DFT results

## CoGaS (Pmn2<sub>1</sub>, No. 31), cell parameters taken from IrGaS
PBEsol results
lowest optical phonon at the zone centre (negative if imaginary): 65.51 cm⁻¹

## zircon-type DyVO<sub>4</sub>
r2SCAN results
remark: without LO-TO splitting
highest zone-center phonon: 918 cm⁻¹
expt.: highest zone-centre phonon = 889 cm⁻¹ (Raman)